Computed values

## cubic InCdF$_{3}$ (indium cadmium fluoride) [Pm$\bar{3}$m, cubic]
vdW-DF-cx results
remark: without LO-TO splitting
highest optical phonon frequency at Γ: 453 1/cm

## orthorhombic SiO$_{2}$ [C222$_{1}$, orthorhombic], uniaxial strain ∥ [001]: +4.5%, transverse dimensions constant
r2SCAN+D3(BJ) results
remark: doubtful: the cell's symmetry or starting geometry may have kept it from a lower structure; without LO-TO splitting
highest optical phonon frequency at Γ: 1262 1/cm
measured: unstrained SiO2 (rutile (stishovite), P42/mnm): highest zone-centre phonon 967 cm⁻¹ (Raman scattering)

## cubic CaSiO3 perovskite [Pm-3m], +3% biaxial strain in the (110) plane
DFT-HSE06 results
remark: without LO-TO splitting
highest optical phonon frequency at Γ: 718 1/cm

## PbIn2S4 [Pnma]
DFT-r2SCAN results
remark: without LO-TO splitting
highest optical phonon frequency at Γ: 328 1/cm